Formula & Space group & Theory & Atomic volume [A^3/atom] & lab value \\
\hline
RhNbO$_{4}$ & I4$_{1}$md, tetragonal & DFT (r2SCAN) & 11 & - \\
VO(PO$_{4}$) & P2$_{1}$/c, monoclinic & DFT (r2SCAN) & 12 & VO(PO4) (Pnma): volume 11.87 Å³/atom (diffraction) \\
Mn$_{2}$CoRh & Immm, orthorhombic & DFT (r2SCAN) & 13 & - \\
Cs$_{2}$In$_{2}$(Te$_{4}$O$_{10}$)(TeO$_{3}$)$_{2}$ & P$\bar{1}$, triclinic & DFT (LDA) & 17 & volume 17.95 Å³/atom (298 K, diffraction) \\